Simulation summary

With SCAN+rVV10, we obtain for the Zr-Cd compound Zr3Cd [Pm-3m] a volume of 22 A^3/atom.
Calculations on the silver bismuth fluoride Ag5BiF8 [I-4] with r2SCAN yield a volume of 14 A^3/atom.
Experiment gives C6H5N3 (P21/m) a volume of 10.31 Å³/atom (120 K, diffraction). Calculations on C6H5N3 [P2_1/m] with r2SCAN yield a volume of 11 A^3/atom.
With PBEsol, we obtain for CdPbF6 [R-3] a volume of 12 A^3/atom.